DFT results

Crystal	Space group	System	Theory	Remark	Result	experimental value
Ta2CSb2	R-3m	121Sb Mössbauer spectrum	r²SCAN+rVV10	-	antimony isomer shift referenced to InSb -2.63 mm/s; e²qQ for Sb 14.49 mm/s; principal EFG component V_zz at the Sb site -33.1 ×10²¹ V/m²; quadrupole asymmetry parameter for antimony 0.00	-
(10-10)-oriented hexagonal La5Si3O13 surface	P63/m	terminated by a half layer of O over La, from the bulk band edges	r2SCAN	-	surface EA 1.98 eV	-
(101)-oriented tetragonal Sn3Ru12MgSc8 surface	I4/mmm	-	r2SCAN	-	surface energy σ 2.05 J m⁻²	-
(11-20)-oriented hexagonal NbHfCS surface	P-6m2	film thickness 5.0 Å	HSE06	-	density of states within about 0.2 eV of the Fermi energy 0.317 states/eV per atom	-
tetragonal ordered Mg0.5Cd0.25Zn0.25O	I-42m	-	PET-OMAD-S+D3(BJ) (machine-learned potential)	-	C44 53.45 GPa; ν (Hill average) 0.376; speed of sound (longitudinal, polycrystalline) 5.961 km s⁻¹; polycrystalline shear wave velocity 2.659 km s⁻¹; elastic Debye temperature θ_D 384.1 K	-
Ba4Cu4Sn19	I-43m	-	r²SCAN+rVV10	-	ρ 6.38 g cm⁻³; decomposition energy ΔE_d (compound minus competing phases) 53 meV per atom; cohesive energy of the solid 3.67 eV/atom; D(E_F) 0.25 per eV per atom	-
rhombohedral ordered In0.75Al0.25P	R-3m	uniaxial ε_[0001] = +3%, ε_⊥ = 0	r2SCAN	-	⟨d_NN⟩ 2.694 angstrom; minimum first-shell coordination distance d_min of P 2.595 angstrom; distance from phosphorus to the furthest atom in its first coordination sphere 2.794 angstrom	-
monoclinic ordered CuSiAs1.5P0.5	P21/m	-	G0W0@r²SCAN	-	G0W0 quasiparticle lifetime of electrons 2 eV above the Fermi level 6.7 fs; electron inelastic mean free path λ at 2 eV in the G0W0 approximation 3.0 nm; electron inelastic mean free path λ at 5 eV in the G0W0 approximation 1.3 nm; quasihole lifetime at 2 eV from one-shot GW 8.2 fs; hole λ_inel (2 eV, G₀W₀) 2.4 nm	-
orthorhombic Sn2BiTe3	Immm	-	r²SCAN+rVV10	-	CIELAB lightness L* 89; CIELAB a* (+ red, − green) 1; CIELAB yellow-blue coordinate b* -2; C* (CIELAB color) 2	-
monoclinic PtPd5La2Si	Cm	-	SevenNet-l3i5 (machine-learned potential)	-	E_form -0.97 eV/atom	-
trigonal Ti2VSi3C6	P3m1	-	OFR2	-	density of states within about 0.4 eV of the Fermi energy 0.288 states/eV per atom	-
hexagonal Hf2CaN3	P63/mmc	-	r2SCAN	-	imaginary part of the dielectric constant due to interband transitions at 0.5 eV 1.0; imaginary part of the dielectric constant due to interband transitions at 0.75 eV 26; imaginary part of the dielectric constant due to interband transitions at 1 eV 12; imaginary part of the dielectric constant due to interband transitions at 1.25 eV 5.3; imaginary part of the dielectric constant due to interband transitions at 1.5 eV 4.8; imaginary part of the dielectric constant due to interband transitions at 2 eV 3.8	-
Li4Ba	P63/mmc	(10-10) surface, ending in half a plane of Li over 2 Ba, 2 Ba, 4 Li and Li	r2SCAN	-	work function Φ 2.71 eV	-
monoclinic ZnPt8Pd2	C2/m	interstitial B	r2SCAN	-	B binding energy (one added atom) 0.54 eV; volume change on inserting one B atom 8.8 Å³; total magnetic moment of the cell with one extra B atom relative to the pristine cell 0.00 μB	-
PbNi(SeO4)2	R-3	-	r²SCAN+U	-	average spin moment m_s per Ni site including the moments it induces 2 μB	-
K2Cd(N3)4	C2/m	-	r2SCAN	-	band center of the strongest IR absorption 2179 cm^-1; IR intensity of the most intense mode 5481 km/mol; infrared intensity sum 7623 km/mol; frequency of the highest polar LO mode 2258 cm^-1	-
orthorhombic ordered SnTe0.75Se0.25	Cmmm	hole carriers	HSE06 + SOC	-	thermoelectric power (TEP) at 600 K with doping of 1e+18 per cubic centimetre 13 μV/K; thermoelectric power (TEP) at 600 K with doping of 1e+19 per cubic centimetre 68 μV/K; thermoelectric power (TEP) at 600 K with doping of 1e+20 per cubic centimetre 132 μV/K	-
rhombohedral GdCsTe2	R-3m	-	r²SCAN+rVV10	-	magnitude of the Gd quadrupole coupling constant 34.5 MHz; highest pure quadrupole resonance frequency of gadolinium 17.2 MHz; principal EFG component V_zz at the Te site -0.57 ×10²¹ V/m²; quadrupole asymmetry parameter for tellurium 0.06	-
cubic barium fluoride	Fm-3m	ε_biax = -1.6% in the (110) plane	r2SCAN	without LO-TO splitting	highest phonon wavenumber at q = 0 (without LO–TO splitting) 257 cm^-1	unstrained BaF2 (fluorite, Fm-3m): highest zone-centre phonon 240.9 cm⁻¹ (single crystal, 300 K, Raman spectroscopy)
cubic Ga4PbS4	Pa-3	-	HSEsol	-	calculated band gap 2.35 eV	-
Fe6Si	R-3m	-	r2SCAN	-	mean atoms-in-molecules (AIM) charge on Fe 0.05 e; mean atoms-in-molecules (AIM) charge on Si -0.28 e	-
monoclinic CoFe3B4	Pm	-	r2SCAN	-	net spin moment 0.00 μ_B/atom	-
monoclinic Rh5VTi6	C2/m	substitutional Cu on the Rh site (next to 4 Rh, 8 Ti and 2 V), 1 out of 15	r2SCAN	-	density of states within about 0.4 eV of the Fermi energy 0.799 states/eV per atom	-
Hf4CoPd11	C2/m	-	r2SCAN	-	ρ 12.94 g cm⁻³; decomposition energy ΔE_d (compound minus competing phases) 39 meV per atom; cohesive energy of the solid 5.49 eV/atom; D(E_F) 0.25 per eV per atom	-